## Mg2WB6 (P6/mmm)
DFT (r2SCAN) results
colour parameter L*: 65
a* value: -5
b* (CIELAB color): -7
chroma C*: 9

## La2Ni3RhSb4 (P-4m2)
DFT (r2SCAN) results
R at λ = 450 nm: 42 %
R at λ = 550 nm: 48 %
R at λ = 633 nm: 49 %
R at λ = 650 nm: 50 %

## Tb$_{2}$Os$_{2}$Ge$_{2}$B (C2/m, no. 12)
DFT-PBEsol results
density: 11.51 g/cm^3
ΔE vs. competing phases: -22 meV atom⁻¹
DOS at the Fermi level: 0.43 per eV per atom

## Ca3MgO4 (Cmmm), -0.8% uniaxial strain along [001]
DFT-PBEsol results
remark: without LO-TO splitting
maximum zone-center phonon frequency (no LO-TO splitting): 524 cm^-1

## Ag$_{3}$Ni$_{3}$Al (R3m, no. 160)
SevenNet-l3i5 (machine-learned potential) results
bulk modulus K: 103 GPa

## KCN7 (P21/c)
r2SCAN shifted to the HSE06 gap results
refractive index at 40° from [001] at a wavelength of 589 nm: 1.42
real part of the refractive index for E ∥ b at 589 nm: 1.72
refractive index at 589 nm in a direction 34° from the a axis: 2.07

## δ1-LiZnPO$_{4}$, positive charge carriers (holes)
HSE06 with spin–orbit coupling results
Seebeck coefficient S at T = 900 K and doping concentration 1e+18 cm⁻³: 835 μV K⁻¹
Seebeck coefficient S at T = 900 K and doping concentration 1e+19 cm⁻³: 637 μV K⁻¹
Seebeck coefficient S at T = 900 K and doping concentration 1e+20 cm⁻³: 439 μV K⁻¹
Seebeck coefficient S at T = 900 K and doping concentration 1e+21 cm⁻³: 241 μV K⁻¹

## CeRhZn (Pnma, no. 62)
DFT (r2SCAN) results
density of states at the Fermi energy: 0.91 per eV per atom

## calomel (HgCl)
revPBE+D3 results
volume: 27.6 Å3/atom
expt.: volume = 27.35 Å³/atom (diffraction)

## Li2SrNiH8 (P-3m1)
DFT (r2SCAN) results
mean Bader atomic volume of lithium: 3.4 Å3
mean Bader atomic volume of strontium: 19.2 Å3
mean Bader atomic volume of nickel: 11.3 Å3
mean Bader atomic volume of hydrogen: 9.3 Å3

## Zr6IrN (P-1)
DFT (r2SCAN) results
stiffness matrix element C$_{11}$: 230 GPa
stiffness matrix element C$_{12}$: 70.8 GPa
stiffness matrix element C$_{13}$: 73.5 GPa
stiffness matrix element C$_{22}$: 238 GPa
stiffness matrix element C$_{23}$: 83.7 GPa
stiffness matrix element C$_{33}$: 231 GPa

## Ir$_{5}$In$_{2}$B$_{4}$ (Cm, no. 8)
DFT (r2SCAN) results
R at λ = 450 nm: 46 %
R at λ = 550 nm: 47 %
R at λ = 633 nm: 46 %
R at λ = 650 nm: 47 %

## BaO (P6$_{3}$/mmc, no. 194)
r2SCAN+rVV10 results
stiffness matrix element C$_{11}$: 76.2 GPa
stiffness matrix element C$_{12}$: 69.5 GPa
stiffness matrix element C$_{13}$: 39.4 GPa
stiffness matrix element C$_{33}$: 118 GPa
stiffness matrix element C$_{44}$: 26.3 GPa

## ordered Mg$_{0.25}$Cd$_{0.75}$Te (I$\bar{4}$2m, no. 121), Te-site F, defect formation energy minimized over growth conditions
r2SCAN+rVV10 with HSE06 band edges results
defect formation enthalpy with the Fermi energy at midgap: 2.16 eV

## ScMgGe$_{2}$ (P4/mmm, no. 123)
DFT (r2SCAN) results
stiffness matrix element C$_{11}$: 93.6 GPa
stiffness matrix element C$_{12}$: 71.2 GPa
stiffness matrix element C$_{13}$: 53.7 GPa
stiffness matrix element C$_{33}$: 155 GPa
stiffness matrix element C$_{44}$: 20.0 GPa
stiffness matrix element C$_{66}$: 44.1 GPa

## ordered Hf$_{0.5}$Zr$_{0.5}$O$_{2}$ (Pc, no. 7), defect pair of Zr-site Al and Hf-site Sc, chemically ordered alloy
PBE0 results
remark: Al_Zr–Sc_Hf can rearrange into a lower defect
binding energy E$_{b}$ (isolated defects minus complex) for Al$_{\mathrm{Zr}}^{1-}$ + Sc$_{\mathrm{Hf}}^{1-}$ -> (Al$_{\mathrm{Zr}}$–Sc$_{\mathrm{Hf}}$)$^{2-}$: -0.07 eV

## Mo$_{3}$B$_{2}$(201)/PbS(110) junction
r2SCAN+rVV10 results
remark: this method failed a lab check: work of separation
ideal work of separation (W$_{sep}$): 2.05 J m-2

## FeNi3Al (C2/m)
DFT (r2SCAN) results
EFG tensor eigenvalue V$_{zz}$ for Fe: 2.99 ×10²¹ V/m²
η$_{Q}$(Fe): 0.61
EFG tensor eigenvalue V$_{zz}$ for Al: 0.04 ×10²¹ V/m²
η$_{Q}$(Al): 0.17
absolute value of eQV_zz/h at the aluminum nucleus: 0.156 MHz
highest ν$_{NQR}$(Al): 0.047 MHz

## Li$_{2}$SO$_{4}$ (P2$_{1}$/c, no. 14)
r2SCAN+rVV10 results
magnetic moment: 0.00 Bohr magnetons per atom

## zircon-type LuPO$_{4}$ (I4$_{1}$/amd, no. 141)
r2SCAN with spin–orbit coupling results
spin splitting of the valence band: 0.00 meV
valence-band spin-splitting coefficient α: 0.00 eV Å
SOC-induced conduction-band spin splitting: 0.00 meV
SOC-induced spin-splitting parameter α (conduction band): 0.00 eV Å

## Co$_{2}$FeAl(110)/hexagonal Si$_{3}$N$_{4}$(10$\bar{1}$0) junction
r2SCAN+rVV10 results
shortest interatomic distance across the interface: 2.01 Å
interface dipole: -0.624 eV

## Sc$_{3}$Cu$_{9}$Ga$_{2}$ (Immm, no. 71)
DFT (r2SCAN) results
Sc 3d PDOS at E$_{F}$ (states/eV/Sc atom): 0.90
Cu 3d PDOS at E$_{F}$ (states/eV/Cu atom): 0.10
Ga 4s PDOS at E$_{F}$ (states/eV/Ga atom): 0.037
Ga 4p PDOS at E$_{F}$ (states/eV/Ga atom): 0.52

## Ba$_{2}$Ni (C2/m, no. 12)
r2SCAN+rVV10 results
shortest Ni–Ni bond length: 2.29 Å
Ba–Ni nearest-neighbor distance: 3.01 Å

## Ho-211 (BaHo$_{2}$CuO$_{5}$)
r2SCAN+U results
molecular-field ordering temperature without the contribution of the 4f moments: 28 K
Curie-Weiss temperature Θ$_{CW}$ (4f moments not included): -30 K
bandwidth of the spin-wave dispersion: 15 meV
maximum spin wave speed c$_{max}$: 12 km/s
spin-wave velocity along the slowest direction: 1.3 km/s